First-principles data

KLiZn2Cl6 (C2/c) / r2SCAN+rVV10 / average Bader charge of K 0.86 e / average Bader charge of Li 0.90 e / average Bader charge of Zn 1.20 e / average Bader charge of Cl -0.69 e
Au (I4/mmm) / N12 / average volume per atom 17.5 Å3/atom; vs experiment: Au (Fm-3m): volume 16.88 Å³/atom (293 K, diffraction)